Comparing methods with experiment: volume

UO2(SO4) (P21/c)
- calculated, r2SCAN+rVV10: 14.74 Å³/atom
- calculated, HSE06+D3: 14.53 Å³/atom
- experiment: 15.08 Å³/atom (diffraction)

SnI2O6F2 (P21)
- calculated, CHGNet 0.3.0+D3(BJ) (machine-learned potential): 14.81 Å³/atom
- calculated, r2SCAN+D3(BJ): 14.65 Å³/atom
- calculated, r2SCAN+rVV10: 14.45 Å³/atom
- experiment: 14.82 Å³/atom (293 K, diffraction)

fluorite-type PrH2
- calculated, PET-OMat (a learned potential that was trained on PBE), at its own relaxed structure and not DFT's: 14.25 Å³/atom
- calculated, PBE+D3: 13.93 Å³/atom
- calculated, DFT-PBE: 14.34 Å³/atom
- experiment: 13.80 Å³/atom (diffraction)
- experiment: 13.99 Å³/atom (diffraction)

La4Ga2O9 cuspidine
- calculated, DFT (r2SCAN): 16.34 Å³/atom
- calculated, DFT-PBEsol: 16.04 Å³/atom
- calculated, hybrid DFT (HSE06): 16.28 Å³/atom
- experiment: 16.34 Å³/atom (diffraction)

C9H20N4 (Cmc21)
- calculated, r2SCAN+rVV10: 7.73 Å³/atom
- experiment: 8.17 Å³/atom (200 K, diffraction)

C14H8CuF4N4O4 (P-1)
- calculated, r2SCAN+rVV10: 10.3 Å³/atom
- experiment: 11.05 Å³/atom (293 K, diffraction)

SnC6P2H18Cl4 (P21/c)
- calculated, r2SCAN+rVV10: 11.58 Å³/atom
- calculated, DFT (r2SCAN): 12.48 Å³/atom
- experiment: 11.98 Å³/atom (188 K, diffraction)

Cu3P (P-3m1)
- calculated, DFT (r2SCAN): 12.45 Å³/atom
- calculated, DFT-PBE: 12.88 Å³/atom
- calculated, DFT-PBEsol: 12.3 Å³/atom
- experiment: 13.03 Å³/atom (diffraction)

Ti2Cu3 (P4/nmm)
- calculated, DFT-PBEsol: 13.3 Å³/atom
- calculated, DFT (r2SCAN): 13.54 Å³/atom
- calculated, hybrid DFT (HSE06): 13.74 Å³/atom
- experiment: 13.67 Å³/atom (diffraction)

C16H11BrO (P21/c)
- calculated, PET-OMat-S+D3(BJ) (machine-learned potential): 10.2 Å³/atom
- calculated, r2SCAN+D3(BJ)-ATM: 10.4 Å³/atom
- calculated, rVV10: 10.26 Å³/atom
- experiment: 10.64 Å³/atom (153 K, diffraction)

C26H10N4 (P-1)
- calculated, r2SCAN+rVV10: 10.73 Å³/atom
- calculated, DFT (LDA): 10.06 Å³/atom
- calculated, PET-OMat-S+D3(BJ) (machine-learned potential): 10.68 Å³/atom
- experiment: 12.45 Å³/atom (100 K, diffraction)

Pt5Ga3 (Cmmm)
- calculated, PET-MAD-S 1.6 (machine-learned potential): 14.91 Å³/atom
- calculated, DFT (r2SCAN): 14.87 Å³/atom
- calculated, DFT-PBE: 15.3 Å³/atom
- experiment: 14.74 Å³/atom (diffraction)

C3H3O3F4 (C2/c)
- calculated, rVV10: 10.22 Å³/atom
- calculated, r2SCAN+rVV10: 10.05 Å³/atom
- calculated, DFT (LDA): 9.457 Å³/atom
- experiment: 11.06 Å³/atom (293 K, diffraction)

T′-phase Pr2CuO4
- calculated, DFT-PBE: 13.42 Å³/atom
- calculated, DFT (r2SCAN): 14.03 Å³/atom
- calculated, MACE-MPA-0 (machine-learned potential): 14.25 Å³/atom
- experiment: 13.69 Å³/atom (diffraction)

K3In(IO3)6 (P-1)
- calculated, DFT (r2SCAN): 16.76 Å³/atom
- experiment: 16.76 Å³/atom (293 K, diffraction)

RTA (RbTiO(AsO4))
- calculated, DFT (r2SCAN): 14.95 Å³/atom
- calculated, DFT-PBE: 15.53 Å³/atom
- calculated, DFT-PBEsol: 14.9 Å³/atom
- experiment: 14.89 Å³/atom (295 K, diffraction)
- experiment: 14.90 Å³/atom (295 K, diffraction)
- experiment: 14.78 Å³/atom (10 K, diffraction)